La2Si2O7 (space group P1, no. 1) was studied in r2SCAN, where its elastic stiffness constant C45 equals -2.8 GPa, its elastic stiffness constant C46 equals -0.2 GPa and its elastic stiffness constant C56 equals -3.9 GPa. Within r2SCAN+rVV10, Cu2HgSiTe3Se (space group Cm, no. 8) is found to have a phonon free energy Fph(50 K) of 25 meV/atom, a phonon free energy Fph(100 K) of 18 meV/atom, a phonon free energy Fph(200 K) of -8 meV/atom, a phonon free energy Fph(298 K) of -45 meV/atom, a phonon free energy Fph(600 K) of -203 meV/atom and a phonon free energy Fph(1000 K) of -471 meV/atom. Li on Sr's site in SrSnO3 (space group Imma) (in the growth that favours it most) was studied in r2SCAN with HSE06 band edges (remark: The perfect crystal gains by a distortion that a defect or a carrier set off in another calculation, so it is probably unstable at 0 K, and these numbers are for the undistorted form), where its formation energy for EF in the middle of the band gap equals 1.70 eV. anti-Ruddlesden–Popper Ba4As2O (space group I4/mmm) was studied in r2SCAN+SOC (remark: The undoped crystal's own electrons and holes change the coefficient by 10 μV/K or more up to 10¹⁸ per cm³ at 900 K, and the second set's often at heavier doping and lower temperature too. Those values hang on the gap, and on giving electrons and holes the same relaxation time. r2SCAN usually makes a gap too narrow. HSE06 gives these bands a gap of 1.13 eV), where its ratio of a-axis electrical conductivity to relaxation time at 600 K without doping equals 0.00080 ×10¹⁸ per Ω m s, its ratio of a-axis electrical conductivity to relaxation time at 900 K without doping equals 0.029 ×10¹⁸ per Ω m s, its c-axis electrical conductivity per relaxation time σ/τ of the undoped material at 600 K equals 0.00020 ×10¹⁸ per Ω m s and its c-axis electrical conductivity per relaxation time σ/τ of the undoped material at 900 K equals 0.0073 ×10¹⁸ per Ω m s. CoAlO3 (space group R3c, no. 161) (temperature: 300) was studied in Boltzmann equation in r2SCAN, where its direction-averaged lattice contribution to the thermal conductivity at 300 K from Boltzmann transport theory at the r2SCAN level equals 60.37 W m-1 K-1, its lattice thermal conductivity along the least conductive direction at 300 K (r2SCAN) equals 56.3 W m-1 K-1, its r2SCAN Boltzmann-transport lattice thermal conductivity anisotropy (highest/lowest direction) at 300 K equals 1.22, its ⟨Γ/ω⟩ (phonon BTE, r2SCAN, 300 K) equals 0.40 % and its off-diagonal fraction κOD/κL at 300 K (BTE, r2SCAN) equals 0.00 %. BaSrAs6 (space group Cm) was studied in r2SCAN+SOC (remark: The undoped crystal's own electrons and holes change the coefficient by 10 μV/K or more up to 10²⁰ per cm³ at 300 K, up to 10²⁰ at 600 K and up to 10²⁰ at 900 K, and the second set's often at heavier doping and lower temperature too. Those values, of which some even have their sign reversed, hang on the overlap, and on giving electrons and holes the same relaxation time. r2SCAN can close a real gap. HSE06 gives these bands a gap of 0.03 eV), where its undoped electrical conductivity over relaxation time along the third principal axis at 300 K equals 4.9 ×10¹⁸ per Ω m s, its undoped electrical conductivity over relaxation time along the third principal axis at 600 K equals 6.4 ×10¹⁸ per Ω m s and its undoped electrical conductivity over relaxation time along the third principal axis at 900 K equals 8.4 ×10¹⁸ per Ω m s. Na2PdPtIn (space group Cc, no. 9) was studied in RPBE (remark: relaxed again to a volume 11% larger than its try's), where its DFT-RPBE CO adsorption energy equals -1.40 eV. Within a dielectric-dependent hybrid+SOC, the K0.5Na0.5NbO3/BaTiO3 heterojunction on K0.5Na0.5NbO3(001) (remark: this method failed a lab check: barrier for electrons) is found to have a conduction band offset Ec(BaTiO3) − Ec(K0.5Na0.5NbO3) of 0.420 eV. CaZn2GaSi (space group I-4m2, no. 119) was studied in r2SCAN, where its Si 3p electron count per atom (filled states) equals 3.4 and its centroid of the occupied Si 3p PDOS (EF = 0) equals -3.40 eV. Within PBEsol, AuCu2Mg (space group I-4m2, no. 119) is found to have a C13 of 109.0 GPa, a C33 of 157.8 GPa, a C44 of 63.72 GPa and a Poisson's ratio (Hill) of 0.360. Within mBEEF, Sb3Te4 (space group R-3m, no. 166) (remark: doubtful) is found to have a density of states N(E) averaged over approximately EF ± 0.2 eV of 0.479 states/eV per atom. Within r2SCAN, HfTiP2 (space group P-3m1, no. 164) is found to have a Vzz(Hf) of -7.61 ×10²¹ V/m², a Hf quadrupolar asymmetry parameter ηQ of 0.00, a Hf NQCC (absolute value) of 620 MHz, a highest Hf NQR frequency of 133 MHz, a Vzz(Ti) of -1.81 ×10²¹ V/m² and a Ti quadrupolar asymmetry parameter ηQ of 0.00. Within HSE06, a native Bi interstitial in α-NaFeO2-type KBiS2 is found to have a (+5/+4) defect level above the top of the valence band of 0.12 eV, a (+5/+4) defect level below the bottom of the conduction band of 2.01 eV, a (+4/+3) defect level above the top of the valence band of 0.13 eV, a (+4/+3) defect level below the bottom of the conduction band of 2.01 eV, a (+3/+1) defect level above the top of the valence band of 1.01 eV and a (+3/+1) defect level below the bottom of the conduction band of 1.13 eV. Nb2V3Sb4 (space group C2/m, no. 12) was studied in r2SCAN, where its shear modulus equals 49 GPa and its E equals 121 GPa. Within r2SCAN, CaPd5Bi2 (space group I4/mmm, no. 139) is found to have a reflectance at a wavelength of 450 nm of 53 %, a reflectance at a wavelength of 550 nm of 60 %, a reflectance at a wavelength of 633 nm of 64 % and a reflectance at a wavelength of 650 nm of 63 %. Sr2NiCuN (space group P4/mmm, no. 123) was studied in r2SCAN, where its Vzz(N) equals -1.37 ×10²¹ V/m², its N quadrupolar asymmetry parameter ηQ equals 0.00, its N NQCC (absolute value) equals 0.678 MHz and its highest N NQR frequency equals 0.509 MHz. Within r2SCAN, the (311) surface of Sc2RuAl (space group Fm-3m) is found to have a γ_surf of 1.65 J/m^2. Ba2Sr6RhIn (space group Fm-3m) was studied in r2SCAN, where its volume per atom equals 50.7 Å^3/atom. Within r2SCAN+U, Ca2Mn(PO4)2·2H2O (space group P-1, no. 2) is found to have an electron effective mass of 0.50 m0. tetragonal XeIF7(001) deposited on cubic SrO(100) was studied in r2SCAN+rVV10, where its ideal work of separation equals 0.221 J/m^2, its shortest distance across the interface equals 2.72 angstrom and its interface dipole potential step ΔV equals 2.56 eV. Within r2SCAN+SOC, mobile electrons in LaAuO3 (space group Pbcm, no. 57) is found to have a Seebeck coefficient at 300 K and a carrier concentration of 1e+18 cm⁻³ of -684 uV/K, a Seebeck coefficient at 300 K and a carrier concentration of 1e+19 cm⁻³ of -486 uV/K, a Seebeck coefficient at 300 K and a carrier concentration of 1e+20 cm⁻³ of -288 uV/K and a Seebeck coefficient at 300 K and a carrier concentration of 1e+21 cm⁻³ of -96 uV/K. Within r2SCAN, Sm(SeO3)Cl (space group Pnma, no. 62) (temperature: 300 K) is found to have a frequency below which phonons contribute 50% of κL in 100 nm grains of 44 1/cm and a frequency below which phonons contribute 90% of κL in 100 nm grains of 193 1/cm. Within PBEsol, Ca5Sm2Rh(001) surface (space group Cmcm, no. 63) is found to have a work function of 2.95 eV. Within Boltzmann equation in r2SCAN+U, RaAg2MnV2O8 (space group P-3, no. 147) is found to have a wave-like tunneling fraction of the lattice thermal conductivity at 300 K from the Boltzmann transport equation with r2SCAN+U of 33.71 % and a mean fractional phonon linewidth ⟨Γ/ω⟩ at T = 300 K from r²SCAN+U of 6.6 %. danburite (CaSi2B2O8) was studied in PBE+D3, where its volume per atom equals 10.6 Å^3/atom. Measurements on it find a volume of 10.46 Å³/atom (diffraction). Within r2SCAN, Ti2FePt2CuAl2 (space group P-4m2, no. 115) is found to have a Fermi-level density of states g(EF) in the presence of SOC of 0.47 per eV per atom and an E_coh with spin-orbit coupling of 5.17 eV atom⁻¹. Within r2SCAN, Mg2Rh5GeB2(210) surface (space group P4/mbm, no. 127) (Mg-terminated, with Mg and Rh3Ge beneath) is found to have a work function of 4.20 eV. Within r2SCAN+rVV10, P31c Ge3N4(10-10) on F-43m GaAs(110) is found to have an ideal work of separation of 1.68 J/m^2, a shortest distance across the interface of 1.86 angstrom and an interface dipole potential step ΔV of 0.29 eV. Within r2SCAN, K2ReH9 (space group P-62m, no. 189) is found to have a shear modulus of 9.5 GPa, an E of 24.5 GPa, a Poisson's ratio σ of 0.29, a mass density of 3.16 g/cc, a bulk modulus of 19.4 GPa and a universal anisotropy index (5G_V/GR + KV/KR − 6) of 0.05. Measurements on it find a density of 3.07 g/cm³. Within r2SCAN+rVV10, glassy Si33.9O62.8N3.3 (remark: a learned potential made the glass; the cells have voids; this method failed its lab check; its conductivities tend to be low) is found to have an Allen–Feldman κ at 100 K of 0.456 W m-1 K-1, an Allen–Feldman κ at 150 K of 0.647 W m-1 K-1, an Allen–Feldman κ at 200 K of 0.783 W m-1 K-1, an Allen–Feldman κ at 250 K of 0.882 W m-1 K-1, an Allen–Feldman κ at 400 K of 1.06 W m-1 K-1 and an Allen–Feldman κ at 500 K of 1.12 W m-1 K-1. Sc8PTe3S3 (space group R-3m, no. 166) was studied in r2SCAN, where its ε2 at 3 eV excluding the intraband (Drude) term equals 7.1 and its ε2 at 5 eV excluding the intraband (Drude) term equals 6.6. Within r2SCAN, Mg2Rh3Sn (space group P-3m1, no. 164) is found to have a nearest-neighbour bond length d(Mg–Rh) of 2.67 angstrom and a nearest-neighbour bond length d(Rh–Sn) of 2.69 angstrom.